Computed values

r2SCAN+rVV10 gives MnSb3C8N8H20F24 [P1, No. 1] an atomic volume of 10.4 Å3/atom.
MACE-MPA-0 (machine-learned potential) gives UPd5Al2 [I4/mmm, No. 139] (+1.5% biaxial strain in the (110) plane) an atomic volume of 16.2 Å3/atom.
GGA-PBEsol predicts that Pb2SnO4 [I4/mmm, No. 139] (at 12 GPa) has an atomic volume of 14.0 Å3/atom.
PET-MAD-S 1.6 (machine-learned potential) predicts that CaAg2Ge2 [I4/mmm, No. 139] (+2% uniaxial strain along [110]) has an atomic volume of 20.5 Å3/atom. When unstrained CaAg2Ge2 (I4/mmm) is measured, the volume is 20.49 Å³/atom (diffraction).
r²SCAN predicts that CdPa2PuO8 [I-4m2, No. 119] has an atomic volume of 13.0 Å3/atom.
r2SCAN+U+rVV10 gives InGa2TiBr6 [P-1, No. 2] an atomic volume of 27.7 Å3/atom.
AM05 predicts that ZnCo2O4 [Fd-3m, No. 227] has an atomic volume of 9.3 Å3/atom.
r²SCAN predicts that LaY2GaC [P4/mmm, No. 123] has an atomic volume of 24.7 Å3/atom.
r²SCAN gives Y10In3Te3 [P-62m] an atomic volume of 28.2 Å3/atom.
r2SCAN+rVV10 predicts that WP4O13 [P-1, No. 2] has an atomic volume of 12.6 Å3/atom.
r²SCAN gives CaAu2Ga2 [I4/mmm] an atomic volume of 20.4 Å3/atom.
r²SCAN gives AgRuO3 [R-3] an atomic volume of 12.7 Å3/atom.
GGA-PBEsol gives Cd5CuO6 [P31m] an atomic volume of 15.2 Å3/atom.
r²SCAN gives BiScHf2O8 [Imm2, No. 44] an atomic volume of 12.7 Å3/atom.
GGA-PBEsol gives Zn4CoIr7 [C2] an atomic volume of 13.5 Å3/atom.
MACE-MPA-0 (machine-learned potential) gives Ni2SiGe [Fm-3m] an atomic volume of 12.2 Å3/atom.